DFT results

compound & symmetry & case & measured & method & remark & volume per atom [A^3/atom] \\
\hline
K₂PmScSe₄ & P2/m & - & - & r²SCAN+rVV10 & - & 27.9 \\
CrAl3 & I4/mmm & - & - & r2SCAN & not the ground state & 14.5 \\
MgMnFe & Amm2 & - & - & r2SCAN & - & 15.4 \\
SbSF & Pnma & - & - & SCAN+rVV10 & - & 18.4 \\
Nd2PdPb & P21/c & - & - & r2SCAN & - & 27.7 \\
Cs₂SnGeI₆ & R3m & - & - & PBEsol & - & 42.9 \\
PdZnF₆ & R3̄ & - & volume = 12.10 Å³/atom (diffraction) & r²SCAN+D3(BJ) & - & 11.9 \\
SrLa₂Te₃ & C2/m & - & - & r²SCAN+rVV10 & - & 34.6 \\
AlSi₃ & P6₃/mmc & - & - & r2SCAN & - & 21.5 \\
TlPaNpO₆ & Imma & - & - & r2SCAN & - & 19.6 \\
strontium orthogermanate (Sr₂GeO₄) & P2₁/c & - & - & r²SCAN+D3(BJ) & - & 14.7 \\
Hf₄VFe₅ & P4/mmm & - & - & r2SCAN & - & 15.1 \\
PtNiSi & P3m1 & - & - & N12 & - & 13.0 \\
Pb0.943Cd0.057Te & Fm-3m & random alloy & - & r²SCAN+rVV10 & - & 33.8 \\
1T-hafnium diselenide & - & - & - & r²SCAN+rVV10 & - & 25.2 \\
Ca₃YGe₂SbTeO₁₄ & Pmna & - & - & HSE06 & - & 11.8 \\
HfCu₂Ni & Pmn2₁ & - & - & r2SCAN & - & 13.4 \\
VOCl & Pmmn & - & volume = 16.44 Å³/atom (diffraction) & vdW-DF2 & - & 17.5 \\
Hg3ZnS4 & Pmn21 & - & - & r²SCAN+rVV10 & - & 23.8 \\
double perovskite LiLa₂NbO₆ & - & - & - & r2SCAN & - & 12.9 \\
AgTh₂(PO₄)₃ & Cc & - & - & r2SCAN & - & 13.3 \\
MgPb₄Se₃S₂ & Immm & - & - & PET-MAD-S 1.6 (machine-learned potential) & - & 26.6 \\
MnPt₂Se₆ & C2/m & ferromagnetic & - & rev-vdW-DF2 & - & 22.1 \\
Ca3Pd5Ga2 & P4/mbm & - & - & r2SCAN & - & 19.2 \\
ordered Cd₀.₇₅Hg₀.₂₅Se & I4̄2m & - & - & PET-OMAD-S (machine-learned potential) & - & 28.3 \\
silver hexafluoroantimonate (AgSbF₆) & Fm3̄m & - & AgSbF6 (Ia-3): volume = 14.70 Å³/atom (diffraction) & SCAN+rVV10 & - & 19.5 \\
Y₂RuNiZn & Imm2 & +2% (001) biaxial strain & - & r2SCAN & - & 19.5 \\
CaAu₅Si₂ & Immm & - & - & r2SCAN & - & 19.0 \\
Ta₂VRu & P4/mmm & - & - & r2SCAN & - & 15.6 \\
tantalum carbide (TaC) & P6₃/mmc & - & TaC (Fm-3m): volume = 11.04 Å³/atom (diffraction) & PBEsol & - & 12.9 \\
YCd₂SbO₆ & R3 & - & - & SevenNet-0 (machine-learned potential) & - & 13.7 \\
Ti₄AgAl₅ & P4/mmm & ε_[001] = +0.8%, uniaxial & - & PET-MAD-S 1.6 (machine-learned potential) & - & 16.1 \\